Task: estimate the GW (G0W0 from LDA) result for Na2Te (Fm-3m) (at 2 GPa).
Answer: calculated bandgap 3.62 eV

Task: estimate the PBE0@PBE result for cubic Li4IBr3 (#221).
Answer: calculated bandgap 6.67 eV

Q: What does HSE06@PBE give for rhombohedral SnCd2SiO6 (#146) ((10-10) biaxial strain, ε = -3.6%)?
A: The calculated bandgap is 3.36 eV.

Task: estimate the vdW-DF3-opt2 result for tetragonal HgAu2Pd4Ho (#139) (remark: 4f levels left out).
Answer: calculated bandgap 0.00 eV

Q: What does DD-r2SCANH with spin-orbit coupling give for orthorhombic Rb2GeI2Br2 (#42)?
A: The calculated bandgap is 2.14 eV.

Task: estimate the r²SCAN result for CsH2PO4 (Fdd2).
Answer: calculated bandgap 5.92 eV

Q: What does r2SCAN+D4 give for Li5TiN3 (Imm2)?
A: The calculated bandgap is 3.10 eV.

Task: estimate the PBEsol result for HfWTiC3 (P3m1) (on the lattice of HfWVC3).
Answer: calculated bandgap 0.00 eV

Task: estimate the HSE06 result for cubic potassium hexafluoromanganate.
Answer: calculated bandgap 5.80 eV

Task: estimate the PBE0 result for zinc-blende boron phosphide (+2.4% [111] uniaxial strain).
Answer: calculated bandgap 2.75 eV
Experimentally, unstrained BP (zinc blende, F-43m) has a band gap of 2.0 eV.

Q: What does r²SCAN give for LiSnS2 (R-3m)?
A: The calculated bandgap is 0.00 eV.

Task: estimate the HSE06 result for indium(III) phosphide (+0.75% [001] uniaxial strain).
Answer: calculated bandgap 1.25 eV
In experiments on unstrained InP (F-43m), the band gap is 1.34 eV (298 K).

Task: estimate the r2SCAN+D4 result for Hg3AlOF7 (Cm).
Answer: calculated bandgap 1.35 eV

Task: estimate the LDA result for c-boron arsenide (+4.5% strain along [111], no Poisson relaxation).
Answer: calculated bandgap 1.20 eV
Measurements on unstrained BAs (cubic (zinc blende), F-43m) find a band gap of 1.82 eV (single crystal, 300 K, UV-visible absorption).

Q: What does r²SCAN give for rhombohedral Al3ScCO4 (#160)?
A: The calculated bandgap is 2.35 eV.

Task: estimate the r²SCAN result for BiUTe (P4/nmm).
Answer: calculated bandgap 0.00 eV

Q: What does r²SCAN give for wurtzite zinc(II) sulfide (#186)?
A: The calculated bandgap is 2.89 eV.
When ZnS (P63mc) is measured, the band gap is 3.91 eV (2H, 2 K, gap at Gamma).

Q: What does HSE06@PBE give for a two-dimensional (2D) nanosheet of monoclinic BiSnSbTe4 (#12) (2L)?
A: The calculated bandgap is 0.72 eV.

Q: What does HSE06@PBE give for rhombohedral HfSiC2 (#160)?
A: The calculated bandgap is 2.06 eV.

Q: What does HSE06@PBE give for tetragonal Li2HCl (#123)?
A: The calculated bandgap is 4.86 eV.

Task: estimate the r2SCAN+rVV10 result for trigonal YCaCs2Br6 (#164).
Answer: calculated bandgap 1.01 eV

Q: What does HSE06 give for Tl2PtI6 (P4/mnc)?
A: The calculated bandgap is 1.36 eV.

Task: estimate the GW (G0W0 from PBE) result for aluminum antimonide (pressure: 2 GPa).
Answer: calculated bandgap 1.66 eV
In experiments on AlSb (F-43m) at ambient pressure, the band gap is 1.6 eV (300 K).

Q: What does PBEsol0 give for fluoroperovskite cesium calcium fluoride?
A: The calculated bandgap is 9.94 eV.

Task: estimate the LDA result for rhombohedral TaNaN2 (#166).
Answer: calculated bandgap 1.24 eV

Task: estimate the HSE06 result for tetragonal Cu2PbSiS4 (#121).
Answer: calculated bandgap 1.76 eV
In experiments on Cu2PbSiS4 (α, trigonal), the band gap is 1.69 eV.

Q: What does revPBE give for Ti4Al2CN (P-3m1) (-3.6% biaxial strain in the (10-10) plane, other dimensions held)?
A: The calculated bandgap is 0.00 eV.

Task: estimate the HSE06 result for CsInTe2 (C2/c).
Answer: calculated bandgap 2.31 eV
Experiment gives CsInTe2 (I4/mcm) a band gap of 2.16 eV.

Task: estimate the HSE06+D3 result for As4O6 (R3c).
Answer: calculated bandgap 4.56 eV
Measurements on As4O6 (phase not stated) find a band gap of 4.0 eV (approximate value).

Task: estimate the HSEsol result for trigonal ScAgSe2 (#164).
Answer: calculated bandgap 1.36 eV

Q: What does r²SCAN give for tetragonal MnK2CsH6 (#139)?
A: The calculated bandgap is 0.49 eV.

Task: estimate the HSE06 result for SrHf(BO3)2 (R-3).
Answer: calculated bandgap 7.09 eV